DFT results

At the optB88-vdW level, CdCs$_2$Se$_8$Sn$_3$ in P2$_1$2$_1$2$_1$ shows a formation energy of -0.68 eV per atom.

According to DFT-PBEsol, rock salt niobium monocarbide in Fm$\bar{3}$m has an elastic constant C33 of 718 GPa, an elastic constant C44 of 176 GPa and an elastic constant C66 of 176 GPa. When it is measured, the C44 is 150 GPa (rock salt, single crystal).

At the r2SCAN+rVV10 level, GaSe in P-6m2 shows a gap slope with pressure of -64.3 meV/GPa, a calculated gap slope with log volume of 1.68 eV, a calculated least direct gap slope with log volume of 1.57 eV and a hydrostatic bulk modulus of 26.1 GPa. In the lab, GaSe (P-6m2) shows a pressure slope of the gap of -115 meV/GPa (ε, single crystal, 300 K, indirect gap, optical absorption) and a bulk modulus of 28.6 GPa (the Reuss average, which is a lower bound, from measured elastic constants).

According to DFT-HSE06, KMnBr2Cl in P4/mmm has a calculated least direct gap of 4.72 eV.

According to r2SCAN+U, Cl$_{12}$In$_5$Np$_2$ in C2/m has an energy above hull of 54 meV/atom and a density of 4.41 g/cm³.

At the r2SCAN+rVV10 level, Ba3Zr2S7 in P42/mnm shows a density of 4.26 g/cm³, an energy above competing phases of -1 meV/atom and a cohesive energy of 5.56 eV/atom.

According to DFT-r2SCAN, Au$_2$CoZr$_6$ in P$\bar{6}$2m has a unscreened plasma energy of free electrons of 3.16 eV, a least unscreened plasma energy over polarisations of 2.38 eV, a lowest plasmon of 14.93 eV, a plasmonic quality −ε1/ε2 at 633 nm of 0.29, a sunlight absorbed by an opaque piece of 39 % and a daylight through a 10 nm film of 24 %.

According to DFT-r2SCAN, Au$_2$MgScSi$_2$ in P$\bar{6}$m2 has a states at the Fermi level of 0.30 per eV per atom.